Simulation summary

At the r²SCAN+rVV10 level, LaBi3Te6 (P2_1/m) shows a formation energy of -0.65 eV/atom.

At the GGA-PBEsol level, a Si atom occupying a Ti lattice site (Si_Ti) in Ba2TiO4 (P2_1/c) (1 in 4) shows a substitution energy of 0.28 eV.

According to r²SCAN, ordered CdGe0.5Si0.5P2 (I-4) (at 600 K) has a frequency below which heat is carried (50%) of 34 cm-1 and a frequency below which heat is carried (90%) of 74 cm-1.

At the r²SCAN+rVV10 level, BiSn5Te4 (I4/mmm) shows a shear modulus of 26.9 GPa, a Young's modulus of 67.9 GPa, a Poisson ratio of 0.26, a density of 6.94 g/cm³, a hydrostatic bulk modulus of 47.8 GPa and a universal anisotropy index of 2.9.

According to HSE06, a Cl atom occupying an O lattice site (Cl_O) in TiO2(B) (C2/m) (site 4i at 0.13 0 0.5) (remark: further charges may be stable) has a transition level above valence band (+1/0) of 3.91 eV and a transition level below conduction band (+1/0) of 0.47 eV.

At the r²SCAN+rVV10 level, C6H4ClNO3 (P2_1/c) shows a quadrupole coupling size (Cl) of 71.8 MHz and a highest NQR line (Cl) of 36.0 MHz.

In the lab, MgZnO2 (alloy, P63mc) shows a band gap of 4.5 eV (film). According to HSE06, MgZnO2 (R3m) has a calculated band gap of 3.26 eV.

At the GGA-PBEsol level, InBiSb2O8 (I-4) shows a volume of 12.6 Å³/atom.

According to r²SCAN, V9Se8 (P1) has an energy above hull of 97 meV/atom, a cohesive energy of 4.56 eV/atom and a density of 5.65 g/cm³.

According to r²SCAN, CaAs2P (P-1) has a magnetic moment of 0.00 μB/atom.

Experimentally, Ca3GeO (Imma) has a = 6.69, b = 9.45, c = 6.69 Å (powder X-ray diffraction, on the paper's own axes). At the HSE06 level, Ca3GeO (Imma) (-1% uniaxial strain along [100]) shows a lattice constant a of 6.599 Å, a lattice constant b of 9.444 Å, a lattice constant c of 6.698 Å, a density of 3.323 g/cm³, a mean distance to the nearest neighbour of 2.511 Å and a shortest distance from Ca to its first shell of neighbours of 2.357 Å.

According to HSE06, RaMnSeO6 (P312) (at 6 GPa) has a magnetic moment of 0.33 μB/atom.